delta-Ni2Al3 (P-3m1): calculated and measured properties

### Young's modulus
| source | value | notes |
|---|---|---|
| PET-OMAD-S (machine-learned potential) | 215.1 GPa | calculated |
| DFT (PBEsol) | 227.6 GPa | calculated |
| HSE06 hybrid DFT | 238.4 GPa | calculated |
| r2SCAN meta-GGA | 244 GPa | calculated |
| PET-OMat-S (machine-learned potential) | 208.9 GPa | calculated |
| measured | 224 GPa | - |
| measured | 229 GPa | nanoindentation |

### Lattice constant a
| source | value | notes |
|---|---|---|
| r2SCAN meta-GGA | 4.002 Å | calculated |
| DFT (PBE) | 4.042 Å | calculated |
| DFT (PBEsol) | 3.998 Å | calculated |
| measured | 4.04 Å | D5_13 type |
| measured | 4.036 Å | hexagonal |
| measured | 4.028 Å | hexagonal |

### Formation energy
| source | value | notes |
|---|---|---|
| TM | -0.561 eV/atom | calculated |
| HSE06 hybrid DFT | -0.679 eV/atom | calculated |
| optB88-vdW | -0.65 eV/atom | calculated |
| PET-OMat-S (machine-learned potential) | -0.613 eV/atom | calculated |
| DFT-LDA | -0.647 eV/atom | calculated |
| AM05 | -0.594 eV/atom | calculated |
| SevenNet-l3i5 (machine-learned potential) | -0.647 eV/atom | calculated |
| PW91 | -0.614 eV/atom | calculated |
| DFT (PBEsol) | -0.625 eV/atom | calculated |
| r2SCAN meta-GGA | -0.642 eV/atom | calculated |
| MACE-MPA-0 (machine-learned potential) | -0.609 eV/atom | calculated |
| DFT (PBE) | -0.618 eV/atom | calculated |
| vdW-DF2 | -0.656 eV/atom | calculated |
| r2SCAN+rVV10 | -0.63 eV/atom | calculated |
| measured | -283 kJ/mol, or -0.586 eV/atom | formation enthalpy, δ, 298 K |
| measured | -282.4 kJ/mol, or -0.5854 eV/atom | formation enthalpy, hexagonal, 298 K |
| measured | -67.5 kcal/mol, or -0.585 eV/atom | formation enthalpy, 298 K |
| measured | -282.6 kJ/mol, or -0.5858 eV/atom | formation enthalpy, δ |

### Entropy at 300 K
| source | value | notes |
|---|---|---|
| PET-OMAD-S (machine-learned potential) | 118.2 J/(K mol Al3Ni2) | calculated |
| DFT (PBEsol) | 118 J/(K mol Al3Ni2) | calculated |
| measured | 136.5 J/(mol K) | standard entropy, δ, 298 K |